Simulation summary

r²SCAN run on MnCoIrSi (F4̄3m, cubic) finished: volume per atom = 12.4 Å³ per atom
r²SCAN run on ordered Ni₃Ge₀.₂Si₀.₈ (P4/mmm, tetragonal) finished: volume per atom = 10.5 Å³ per atom
r2SCAN+rVV10 run on CsTmZnSe₃ (Cmcm, orthorhombic) finished: volume per atom = 28.9 Å³ per atom [measured: volume 29.27 Å³/atom (153 K, diffraction)]
r²SCAN run on La4NiPt5Mn2Si8 (Fmm2) finished: volume per atom = 18.0 Å³ per atom
r²SCAN run on Rh3Au2In8 (Cmmm) finished: volume per atom = 20.7 Å³ per atom
PET-MAD-S 1.6 (machine-learned potential) run on Hf₈Rh₂AgAu (I4/mmm, tetragonal), -3% (110) biaxial strain finished: volume per atom = 19.1 Å³ per atom
r2SCAN+rVV10 run on Co2Ni5 (C2/c) finished: volume per atom = 10.5 Å³ per atom
rVV10 run on CdNi₂Br₆ (P3̄1m, trigonal) finished: volume per atom = 25.9 Å³ per atom
LDA run on GeSb₂S₂Te₂ (R3m, rhombohedral) finished: volume per atom = 25.4 Å³ per atom
PET-MAD-S 1.6 (machine-learned potential) run on W₂ZnSe₄ (Fd3̄m, cubic) finished: volume per atom = 20.8 Å³ per atom
GGA-PBEsol run on LaRuPbSi (P21/m), +2% uniaxial strain along [010] finished: volume per atom = 22.1 Å³ per atom
r2SCAN+rVV10 run on NaCaHgSb (F4̄3m, cubic) finished: volume per atom = 26.6 Å³ per atom
PET-OMat-S (machine-learned potential) run on PdAgSn₆ (P1̄, triclinic) finished: volume per atom = 25.4 Å³ per atom
rev-vdW-DF2 run on Mg2In (I4/mmm) finished: volume per atom = 23.0 Å³ per atom
HSE run on In₄GaP₃Sb₂ (R3m, rhombohedral) finished: volume per atom = 28.2 Å³ per atom
GGA-PBEsol run on AgSnGaF₆ (P3, trigonal), -3% (0001) biaxial strain finished: volume per atom = 13.5 Å³ per atom
r²SCAN run on FrLiZnS₂ (I4̄m2, tetragonal) finished: volume per atom = 23.9 Å³ per atom
r2SCAN+D4 run on Lu5Sn3 (P63/mcm) finished: volume per atom = 25.9 Å³ per atom
LDA run on LuAuO₂ (R3̄m, rhombohedral) finished: volume per atom = 15.0 Å³ per atom
PET-MAD-S 1.6 (machine-learned potential) run on WC-type tantalum nitride finished: volume per atom = 10.7 Å³ per atom [measured: volume 10.78 Å³/atom (diffraction)]
r²SCAN run on Zr₂N₂S (P3̄m1, trigonal) finished: volume per atom = 14.6 Å³ per atom [measured: volume 14.43 Å³/atom (diffraction)]
r²SCAN run on LiGaTi₂O₆ (R3, rhombohedral) finished: volume per atom = 9.9 Å³ per atom
r²SCAN run on BaW₄Al₂B₄ (I4̄2m, tetragonal) finished: volume per atom = 17.1 Å³ per atom
r²SCAN run on CoNi₃ (R3̄m, rhombohedral) finished: volume per atom = 10.5 Å³ per atom